Simulation summary

Crystal & Symmetry & Method & Equilibrium volume at 300 K (r2SCAN + phonons) [Å3/atom] & experiment \\
\hline
MnCo2B4 & Immm, #71 & r2SCAN, at 300 K with vibrations & 7.76 & - \\
Mg4P6N12S & I-43m, #217 & r2SCAN, at 300 K with vibrations & 12.47 & volume 12.37 Å³/atom (diffraction) \\
Ag2SiS3 & P21/c, #14 & r2SCAN, at 300 K with vibrations & 21.89 & - \\